Formula & Space group & Functional & Result & experimental value \\
\hline
NiGa2CrO6 & C2/c, #15 & DFT-HSE06 & magnitude of the largest Cr magnetic moment within atomic spheres 1.78 μB; magnitude of the largest Ni magnetic moment within atomic spheres 1.69 μB & - \\
CdCl2-type NiI2 & R-3m & DFT-HSE06 & magnitude of the largest Ni magnetic moment within atomic spheres 1.54 μB; magnitude of the largest I magnetic moment within atomic spheres 0.15 μB & ordered moment = 1.6 μB (for Ni, at 4.2 K) \\
CuMnBr4 & P2, #3 & DFT-HSE06 & magnitude of the largest Mn magnetic moment within atomic spheres 4.51 μB; magnitude of the largest Cu magnetic moment within atomic spheres 0.59 μB & - \\
YRhF7 & P21/c & DFT-HSE06 & magnitude of the largest Rh magnetic moment within atomic spheres 0.61 μB & - \\
Y2Cr2O7 & I41/a & DFT-HSE06 & magnitude of the largest Cr magnetic moment within atomic spheres 1.73 μB & - \\
LaCeAl2O6 & P4/mmm & DFT-HSE06 & magnitude of the largest Ce magnetic moment within atomic spheres 0.97 μB & - \\
Rb2IrBr5Cl & I4mm, #107 & DFT-HSE06 & magnitude of the largest Ir magnetic moment within atomic spheres 0.61 μB & - \\
Cu3FeO6 & Cmmm, #65 & DFT-HSE06 & magnitude of the largest Fe magnetic moment within atomic spheres 4.03 μB; magnitude of the largest Cu magnetic moment within atomic spheres 1.07 μB; magnitude of the largest O magnetic moment within atomic spheres 0.26 μB & - \\